[r2SCAN+rVV10] RaPb2Cl6 in P-3m1: volume = 30.3 Å³ per atom
[PET-OMat-S (machine-learned potential)] zinc-blende gallium arsenide in #216, biaxial ε_∥ = -4.5%, (111) plane: volume = 22.2 Å³ per atom; vs observed: unstrained GaAs (F-43m): volume 22.59 Å³/atom (diffraction)
[DFT-r2SCAN] LiCdPS3 in #9: volume = 21.1 Å³ per atom
[PET-MAD-S 1.6 (machine-learned potential)] NaSbN2 in #122: volume = 15.6 Å³ per atom